First-principles data

DFT (r2SCAN) gives TbNi2Ge2 (space group I4/mmm) an electrons per atom (filled shells, Tb 5d) of 2.2, a band centre from the Fermi level (filled shells, Tb 5d) of -2.80 eV, an electrons per atom (filled shells, Ni 3d) of 8.9, a band centre from the Fermi level (filled shells, Ni 3d) of -2.07 eV, an electrons per atom (filled shells, Ge 4s) of 1.4 and a band centre from the Fermi level (filled shells, Ge 4s) of -9.39 eV.
revTPSS gives rhombohedral Bi2Te3 (space group R-3m) (remark: without LO-TO splitting) a top optical phonon of 141 cm⁻¹. Experiment gives it a highest zone-centre phonon of 134 cm⁻¹ (tetradymite, Raman spectroscopy).
r²SCAN+SOC predicts that SrGdCrO4 (space group I4mm) has an orbital moments (spins along [1 −1 0], Cr) of -0.023 μB and an orbital moments (spins along c, Cr) of -0.021 μB.
r²SCAN+rVV10 gives Na2LiSrBr5 (space group Cmc21) a theoretical band gap of 4.50 eV.